Calculated properties

formula	space group	case	theory	remark	result	experiment
orthorhombic Ta2Ti2Si3Ge	Pmm2	2 + 2 superlattice	DFT (PBE)	-	volume 16 Å³/atom	-
B2 SiRu	-	-	DFT (r2SCAN)	-	phonon-limited resistivity at 300 K 5 μΩ cm	-
L12 Mg3Sn	-	-	DFT (PBEsol)	-	calculated band gap 0.0 eV	-
triclinic NaCa2Fe2O5	P-1	-	r²SCAN+U	-	net magnetic moment 0.1 μB/atom	-
trigonal yttrium oxysulphide	-	-	hybrid DFT (HSE06)	-	calculated band gap 4.2 eV	band gap = 4.6 eV
orthorhombic sodium cyanide	Imm2	-	r²SCAN+rVV10	-	net magnetic moment 0.0 μB/atom	-
rhombohedral AlBAs2	R3m	-	GLLB-SC	-	calculated band gap 0.9 eV	-
rhombohedral CaBiBr2	R-3m	-	rev-vdW-DF2	-	volume 35 Å³/atom	-
Ga2BAs2Sb	I-4m2	-	DFT (PBEsol)	-	elastic constant C44 49.90 GPa; Poisson's ratio (Hill average) 0.264; Vickers hardness (empirical estimate) 6.391 GPa; longitudinal speed of sound in a polycrystal 4.889 km/s; transverse speed of sound in a polycrystal 2.767 km/s; elastic Debye temperature 331.4 K	-
orthorhombic Ni2CrCl6	Pnnm	-	r²SCAN+U+rVV10	-	density 3.55 g/cm³; energy above competing phases 65 meV/atom	-
VF4	Cmce	-	r²SCAN+U+rVV10	-	density 3.46 g/cm³; energy above competing phases -32 meV/atom	VF4 (hexagonal): density = 3150 kg/m³
monoclinic Li2Ni3TeO8	C2/m	-	r²SCAN+U	-	density 5.12 g/cm³; energy above competing phases 0 meV/atom	-
tetragonal tantala	I-4	-	hybrid DFT (HSE06)	-	net magnetic moment 0.0 μB/atom	-
anatase hafnia	-	-	DFT (r2SCAN)	-	density 8.32 g/cm³; energy above competing phases 33 meV/atom; cohesive energy 7.78 eV/atom	HfO2 (phase not stated): density = 10.1 g/cm³, cohesive energy = 7.815 eV per atom (heats of formation)
cubic CrAsSe	P213	-	DFT (PBE)	-	density 5.95 g/cm³; energy above competing phases 52 meV/atom; cohesive energy 3.52 eV/atom	-
AcRhTe	P213	-	r²SCAN+rVV10	-	density 9.34 g/cm³; energy above competing phases 268 meV/atom; cohesive energy 5.06 eV/atom; states at Fermi level 0.13 per eV per atom	-
Ho4ScO5Br5	P4/ncc	-	r²SCAN+rVV10	-	formation energy -3.2 eV/atom	-
rhombohedral barium zirconium borate	R-3	-	DD-r²SCANH with spin-orbit coupling	-	calculated band gap 7.8 eV	-
antifluorite lithia	-	-3% biaxial strain in the (001) plane	DFT (PBEsol)	-	lowest optical phonon at the zone centre (negative if imaginary) 489.4 cm⁻¹; mean lattice thermal conductivity at 300 K 28.76 W/(m K); lattice thermal conductivity across the c axis at 300 K 28.04 W/(m K); lattice thermal conductivity along the c axis at 300 K 30.20 W/(m K); mean lattice thermal conductivity at 300 K with a single isotope of each element 30.00 W/(m K)	-
GaAl2P3	I-4m2	-	DFT (PBEsol)	-	lowest optical phonon at the zone centre (negative if imaginary) 107.2 cm⁻¹; mean lattice thermal conductivity at 300 K 39.40 W/(m K); lattice thermal conductivity across the c axis at 300 K 43.94 W/(m K); mean lattice thermal conductivity at 300 K with a single isotope of each element 40.21 W/(m K)	-
tetragonal RbKNb2O6	P4mm	1 + 1 superlattice	DFT (PBE)	-	formation energy -2.5 eV/atom	-
trigonal LiCuZn4	P-3m1	-	DFT (r2SCAN)	-	net magnetic moment 0.0 μB/atom	-
cubic Li8S3O	Pm-3m	-	DFT (LDA)	doubtful: it includes the strain energy of another functional's geometry	energy of mixing from Li2O and Li2S in the Fm-3m structure 80.05 meV/atom	-
trigonal HfTi2CN2	P3m1	-	PET-MAD-S 1.6 (machine-learned potential)	-	shear modulus (Hill average) 167.6 GPa; Young's modulus (Hill average) 409.7 GPa; elastic constant C11 464.2 GPa; elastic constant C12 137.2 GPa; elastic constant C13 146.2 GPa; elastic constant C33 423.1 GPa	-
monoclinic Li6Cu2ZnO6	C2/m	-	DFT (r2SCAN)	-	formation energy -1.6 eV/atom	-
trigonal Sc3RhAu2	P-3m1	-	DFT (LDA)	-	density of states within about 0.4 eV of the Fermi level 0.701 states/eV per atom	-
rhombohedral UZrN2	R-3m	-	DFT (r2SCAN)	-	energy given off in reacting with ice 1.94 eV per molecule	-
wurtzite beryllia	-	-	r²SCAN+rVV10	-	density 3.05 g/cm³; energy above competing phases -2988 meV/atom; cohesive energy 6.39 eV/atom	density = 3000 kg/m³ (300 K), cohesive energy = 6.07 eV per atom (hexagonal, atomization enthalpy at 298 K, thermochemical cycle)
hexagonal close-packed rhenium	-	+2.4% biaxial strain in the (0001) plane	DFT (PBEsol)	-	lowest optical phonon at the zone centre (negative if imaginary) 99.99 cm⁻¹; resistivity from phonons at 300 K (in the basal plane) 24.31 μΩ cm; resistivity from phonons at 300 K (along c) 16.70 μΩ cm; electron-phonon coupling constant λ 0.934; electrons' mean free path at 300 K 3.256 nm	unstrained Re (P63/mmc): resistivity = 17.5 μΩ cm (single crystal, in the basal plane, 275 K), electron–phonon coupling constant = 0.46 (by McMillan's formula); unstrained Re (hcp, P63/mmc): resistivity = 17.63 μΩ cm (single crystal, along c, 300 K)
monoclinic HfZrS4	P2/m	2D slab, 3 layers	optB88-vdW	-	cleavage energy 0.4 J/m2	-
rhombohedral Ge2Te3I4	R-3m	-	r²SCAN+D4	-	net magnetic moment 0.0 μB/atom	-
monoclinic barium hexathiohypodiphosphate	P21/c	-	HSEsol	-	formation energy -1.3 eV/atom	-